crystal & space group & theory & remark & result & measured \\
\hline
Sn3SeS2 & P21/c & HSE06 hybrid DFT & - & calculated direct band gap 1.37 eV; calculated band gap with SOC 1.31 eV & - \\
ReMoO$_6$ & P4mm & vdW-DF2 & - & average volume per atom 14.4 Å^3/atom & - \\
TbZrS$_2$ & R-3m & r2SCAN meta-GGA & 4f levels left out & calculated band gap 0.00 eV & - \\
KRh2Ge2 & I4/mmm & r2SCAN meta-GGA & - & D$_{calc}$ 6.42 g/cm³; energy above the convex hull of competing phases 10 meV/atom; cohesive energy of the solid 4.39 eV/atom; electronic density of states at the Fermi level N(E$_F$) 0.36 per eV per atom & - \\
zinc-blende ZnSe & F-43m & PW91 & - & average volume per atom 23.4 Å^3/atom & volume 22.55 Å³/atom (diffraction) \\
Co$_2$MnS$_6$ & P2$_1$/c & DFT (PBE) & - & net magnetic moment μ 0.11 Bohr magnetons per atom & - \\
CaMgCdN$_2$ & P3m1 & r2SCAN meta-GGA & - & electronic dielectric permittivity ε$_{el}$ (r2SCAN meta-GGA) 7.26 & - \\
W₃ReSe₈ & Pmm2 & rev-vdW-DF2 & - & formation enthalpy -0.41 eV/atom & - \\
CoIr$_2$Al$_3$ & P-3m1 & PET-OMAD-S (machine-learned potential) & - & B$_0$ 212 GPa & - \\
Ru$_2$BeAl & Fm-3m & DFT (PBE) & - & formation enthalpy -0.33 eV/atom & - \\
Na$_4$IF$_3$ & Pm-3m & DFT-LDA & - & mean electronic dielectric constant ε$_∞$ 2.350; directionally averaged long-wavelength refractive index 1.533; birefringence Δn (n$_e$ − n$_o$) 0.000 & - \\
Ba$_3$Mo$_2$O$_5$N$_2$ & I4/mmm & r2SCAN meta-GGA & - & net magnetic moment μ 0.00 Bohr magnetons per atom & - \\